DFT results

compound; space group; system; functional; Sommerfeld coefficient γ [mJ/(mol K²)]; expt.
tetragonal Ge2Nb; I4/mmm; -; PBEsol+DMFT; 2.292; Ge2Nb (P6222): Sommerfeld coefficient 7.35 mJ/(mol K²) (by heat capacity, on a single crystal)
cubic CoLiMgPb; F-43m; in the unit cell of LiMgPtPb; PBEsol+DMFT; 15.924; -
tetragonal BiLa2O2PPd2; P4mm; -; PBEsol+DMFT; 7.992; -
LuCo2As2; I4/mmm; -; PBEsol+DMFT; 31.690; -
tetragonal Mo2Si; I4/mcm; shear strain of +3.6% between the [100] and [001] directions; PBEsol+DMFT; 6.114; -
VCuZn6; P4/mmm; -; PBEsol+DMFT; 22.408; -
monoclinic Co3Ni7; C2/m; -; PBEsol+DMFT; 218.5; -
Pd2AgAs; Fm-3m; on the lattice of Pd2AgSb; PBEsol+DMFT; 3.876; -
VSn; -; (10-11) film, about 8 Å thick; PBEsol+DMFT; 5.792; -
MoTlBr6; Fm-3m; -; PBEsol+DMFT; 83.52; -
PtCo5Al6; Cmmm; -; PBEsol+DMFT; 38.64; -
AlB2Mn2 MAB phase; -; -2% [100] uniaxial strain; PBEsol+DMFT; 21.620; -